LiGe3SbTe5 [R3m]
functional: r²SCAN+rVV10
formation energy: -0.22 eV/atom

rubidium palladium bromide (Rb2PdBr4) [P4/mmm]
functional: HSE06 hybrid DFT
theoretical band gap: 2.67 eV

Ca3C2O13S2 [P2]
functional: HSE06 hybrid DFT
theoretical least direct gap: 7.11 eV

barium palladium oxide (BaPdO2) [P4/mmm]
functional: r2SCAN meta-GGA
least plasma energy over polarisations: 1.03 eV
share of sunlight that a flat surface absorbs: 75 %
transmittance of daylight through a film 200 nm thick: 17 %

GaBP2 [R3m]
functional: optB88-vdW
theoretical band gap: 0.49 eV

ordered Sc2Se1.5Te1.5 [P2/m], sheet, 1 layer
functional: MACE-MPA-0+D3(BJ) (machine-learned potential)
cleavage energy: 0.40 J/m2

Be(N3)Cl [P21/m]
functional: r²SCAN, of the electrons alone, at long wavelengths
birefringence: 0.210
refractive index: 1.712

strontium manganese oxide (SrMn2O4) [P21/m]
functional: r2SCAN meta-GGA
theoretical band gap: 1.87 eV

strontium zinc vanadium oxide (SrZnV2O7) [P21/c]
functional: r2SCAN meta-GGA
density: 4.14 g/cm³
energy above competing phases: -4 meV/atom
cohesive energy: 5.60 eV/atom

lithium niobium hydride (Li2NbH7) [Amm2]
functional: r2SCAN meta-GGA
formation energy: -0.25 eV/atom

Li4BO2I3 [P1]
functional: GGA-PBE
volume: 26.7 Å³/atom

ordered W0.5Mo0.5S2 [Pm], sheet, 2 layers
functional: HSE06@PBE
theoretical smallest direct gap: 2.193 eV
measured: bulk W0.5Mo0.5S2 (alloy, 2H, P63/mmc): smallest direct gap = 1.94 eV (80 K, reflectance spectroscopy)